DFT results

Formula	Symmetry	experiment	Theory	Remark	Net moment [μB per atom]
Co2NiO3	P-3m1	-	DFT-HSE06	not the ground state	1.33
monoclinic iron germanide Fe13Ge2	C2/m	-	DFT-r2SCAN	-	2.22
rhombohedral indium gallium titanium antimonide InGa3TiSb5	R3m	-	DFT-HSE06	-	0.10
rhombohedral lanthanum zinc cobalt oxide La2ZnCoO6	R-3	-	r2SCAN+U	-	0.00
Rh5Co	P4/mmm	-	WC	-	0.00
rhombohedral vanadium(III) fluoride	R-3c	-	DFT-HSE06	-	0.00
EuTiO3	Pm-3m	EuTiO3 (I4/mcm): saturation moment per atom = 1.386 μB (powder, in a saturating field, 1.3 K, saturation magnetisation above 1.4 T)	HSE06+D3	in its own antiferromagnetic order	0.00
monoclinic sodium palladium neptunium selenide NaPdNpSe3	P2_1/m	-	r2SCAN+rVV10	-	0.00
Mg2InMoO6	P1	-	r2SCAN+U	-	0.10
orthorhombic V-Mn-Pd compound VMn3Pd2	Cmmm	-	DFT-r2SCAN	-	1.58
monoclinic potassium thallium plutonium chloride KTl2PuCl6	P2_1/c	-	r2SCAN+U	-	0.50
hexagonal potassium niobium oxide KNbO2	P6_3/mmc	-	r2SCAN+rVV10	-	0.00
hexagonal vanadium disulfide	P-6m2	-	r2SCAN+rVV10	-	0.00
Ta4WS8	P63/mmc	-	DFT-r2SCAN	-	0.00
filled skutterudite LaRu4Sb12	-	-	DFT-PBEsol	-	0.00
Al3SbAs2	Imm2	-	r2SCAN+rVV10	-	0.00